Computed values

BaBeCl4 (Pnna)
functional: r²SCAN+rVV10
energy above the hull (EAH): 6 meV atom⁻¹
E_coh: 4.27 eV atom⁻¹
density: 3.09 g/cm^3

trigonal PtBaTeO6 (P312, no. 149)
functional: DFT (r2SCAN)
remark: signs depend on the cell's orientation
piezo coefficient d14: -4.8 pC/N
piezo coefficient d22: -3.7 pC/N

amorphous B14Co74Fe12
functional: DFT (r2SCAN)
remark: a learned potential made the glass
density: 8.388 g/cm^3
average coordination number Z: 12.42
average bond length: 2.451 Å
ΔEf: 0.046 eV atom⁻¹

2H-tungsten diselenide (P63/mmc, no. 194)
functional: r²SCAN+D3
frequency of the highest optical mode at Γ with LO–TO splitting: 311 1/cm

monoclinic ZrPu2K2Se6 (C2/m, no. 12)
functional: r²SCAN+rVV10
number of electrons in occupied 4p states per Se atom: 4.6
centroid of the occupied Se 4p PDOS (E_VBM = 0): -2.77 eV

orthorhombic Pd13Fe3 (Amm2, no. 38)
functional: DFT (r2SCAN)
ρλ product along the least favorable axis: 13.8 ×10⁻¹⁶ Ω m²
current spin polarization: 51 %

rhombohedral BaZn2As2O8 (R-3, no. 148), T/K = 300
functional: DFT (r2SCAN)
κ-weighted median phonon group velocity for transport along the most conductive direction: 1.9 km s⁻¹
τ_median of heat carriers along the axis of largest κ: 6.0 ps

tetragonal CaGdAlO4 (CALGO) (I4mm, no. 107)
functional: DFT (r2SCAN)
largest local spin moment inside an integration sphere: 6.85 μB

CoSn-type PbRh
functional: DFT (r2SCAN)
density: 12.29 g/cm^3
decomposition energy (negative if stable): 9 meV atom⁻¹
E_coh: 4.28 eV atom⁻¹
electronic density of states at the Fermi level N(EF): 0.32 per eV per atom

cubic InLuRbFrI6 (F-43m, no. 216)
functional: HLE16
orientationally averaged electronic relative permittivity εr,∞: 3.174
directionally averaged long-wavelength refractive index: 1.782
refractive index difference ne − no: 0.000

monoclinic CrCsAs2O7 (P21/c, no. 14)
functional: r²SCAN+U
volume per atom: 15.2 Å^3/atom
measured: volume 15.05 Å³/atom (293 K, diffraction)

monoclinic NiY2B4O10 (P21/c, no. 14)
functional: r²SCAN+U
remark: without LO-TO splitting
ω_max(Γ): 1144 1/cm

Pd6Ge2P (P-62m)
functional: DFT (r2SCAN)
interband imaginary permittivity ε″ at 3 eV: 11
interband imaginary permittivity ε″ at 5 eV: 8.7

rhombohedral ErLiSe2 (R-3m, no. 166)
functional: DFT (r2SCAN)
electron effective mass m*: 0.44 m0

stannite SnHgCu2Se4 (I-42m, no. 121), In replacing Sn, 1 out of 5
functional: hybrid DFT (HSE06)
calculated width of the largest electronic gap close to EF: 0.330 eV
calculated HOMO-LUMO energy gap ΔEHL: 0.000 eV
measured: undoped SnHgCu2Se4 (stannite, I-42m): band gap 0.17 eV (300 K, direct)

orthorhombic HfO2 (hafnium oxide) (Pca21, no. 29), Ti replacing Hf paired with Al replacing Hf
functional: DFT (r2SCAN)
association energy ((Al_Hf–Ti_Hf)^0 formed from Al_Hf^0 + Ti_Hf^0, energy cost of separating the pair): 0.18 eV
association energy ((Al_Hf–Ti_Hf)^- formed from Al_Hf^- + Ti_Hf^0, energy cost of separating the pair): 0.19 eV
association energy ((Al_Hf–Ti_Hf)^2- formed from Al_Hf^- + Ti_Hf^-, energy cost of separating the pair): -0.08 eV
association energy ((Al_Hf–Ti_Hf)^3- formed from Al_Hf^- + Ti_Hf^2-, energy cost of separating the pair): -0.19 eV

orthorhombic MgBa2Sb2 (Ibam, no. 72)
functional: r²SCAN+rVV10
C11: 52.2 GPa
C12: 27.2 GPa
C13: 21.5 GPa
C22: 65.6 GPa
C23: 14.3 GPa
C33: 68.9 GPa

trigonal Al6ZnCu10 (P-31m, no. 162)
functional: DFT (r2SCAN)
enthalpy of formation: -0.15 eV atom⁻¹

tetragonal In9Sc2Ca (P4/mmm, no. 123)
functional: DFT (r2SCAN)
average interband ε₂ between 800 and 2500 nm: 50

Co2Rh5Pt2 (C2/m)
functional: DFT (r2SCAN)
average QTAIM charge of Co: 0.56 e
average QTAIM charge of Rh: -0.04 e
average QTAIM charge of Pt: -0.47 e

monoclinic V2NpO6 (C2/m, no. 12)
functional: r²SCAN+U
spin splitting between the valence band edges: 1.72 eV
opposite-spin conduction band edge above the CBM: 0.86 eV

orthorhombic GaZr3N(130) surface (Cmcm, no. 63), outermost layer Ga, subsurface Zr
functional: DFT (r2SCAN)
workfunction: 3.77 eV

orthorhombic Ga3RuScY2Ge2 (Amm2, no. 38)
functional: DFT (r2SCAN)
average interband ε₂ between 800 and 2500 nm: 18

orthorhombic InCuCa2 (Fmmm, no. 69)
functional: DFT (r2SCAN)
density: 4.15 g/cm^3
decomposition energy (negative if stable): 52 meV atom⁻¹
E_coh: 2.94 eV atom⁻¹
electronic density of states at the Fermi level N(EF): 0.44 per eV per atom

Pd2HfSb (P63/mmc)
functional: DFT (r2SCAN)
ρλ product along the least favorable axis: 37.5 ×10⁻¹⁶ Ω m²

orthorhombic TeSeBr (Cmcm, no. 63)
functional: r²SCAN+rVV10
bare intraband plasma frequency ħω_p: 4.10 eV
lowest principal unscreened plasma frequency: 0.61 eV
lowest plasmon frequency: 4.04 eV
onset of interband transitions: 1.41 eV
width of the transparent window on the high-energy side of the plasmon: 2.17 eV
solar-weighted absorptance of an optically thick sample: 47 %

cubic PtFe4Ta (F-43m, no. 216)
functional: DFT (r2SCAN)
site-resolved magnetic moment (Ta): -0.64 μB
site-resolved magnetic moment (Fe): 2.56 μB
site-resolved magnetic moment (Pt): 0.25 μB

Zr2PdSb3 (P-4m2)
functional: DFT (r2SCAN)
modulus of rigidity (G): 38.2 GPa
Young's modulus of elasticity: 102 GPa
ν: 0.34
density: 8.04 g/cm^3
bulk modulus B: 106 GPa
elastic anisotropy (universal index): 1.4

orthorhombic HgCd3Te4 (Fmm2, no. 42), -0.75% axial strain in the [110] direction
functional: hybrid DFT (HSE06)
calculated band gap: 1.06 eV
measured: Cd0.75Hg0.25Te (alloy, F-43m): optical gap 1.03 eV (film, electrodeposited, annealed at 300 C, optical absorption)

tetragonal AgPt6Cr (P4/mmm, no. 123)
functional: r²SCAN+SOC
magneto-crystalline anisotropy energy density K_MCA: -5.30 MJ/m³
magnetocrystalline energy: -4.0 meV per magnetic atom

rhombohedral Ga2InPdSc4 (R-3m, no. 166)
functional: DFT (r2SCAN)
ρλ product along the least favorable axis: 19.0 ×10⁻¹⁶ Ω m²

C12H8CoN2O6 (C2/c)
functional: r²SCAN+rVV10 shifted to the HSE06 gap
real part of the refractive index at 589 nm with the electric field 27° off the a axis: 1.79
refractive index (589 nm, 32° from c): 2.20
refractive index nb at 589 nm: 2.32